Computed values

When monoclinic TiSe₃ (P2₁/m, #11) is calculated with HSE06+D3(BJ), the theoretical band gap is 0.54 eV. When β-SnS (Cmcm) is calculated with r2SCAN+rVV10, the volume is 23.9 Å³ per atom. In the lab, SnS (Pnma) shows a volume of 24.31 Å³/atom (diffraction).